First-principles data

1. Hf5AlPb2 (I4/mcm): r2SCAN meta-GGA 5d-projected electron count per Hf site in the occupied bands 3.1, centroid of the occupied Hf 5d PDOS (E_F = 0) -1.62 eV, 3p-projected electron count per Al site in the occupied bands 2.4, centroid of the occupied Al 3p PDOS (E_F = 0) -2.58 eV, 6s-projected electron count per Pb site in the occupied bands 1.4, centroid of the occupied Pb 6s PDOS (E_F = 0) -9.56 eV
2. Ta₃MoSi₂ (No. 42), (1 1 0) surface plane, slab thickness = 6.5 Å: vdW-DF3-opt2 theoretical band-gap energy 0.00 eV
3. CuAs₂O₆ (No. 15): r2SCAN+U E_above_hull 30 meV/atom, theoretical density 4.48 g/cc
4. Br (No. 57): DFT-LDA V/N 29.1 Å3/atom [experiment: Br (Cmce): volume = 31.89 Å³/atom (5 K, diffraction)]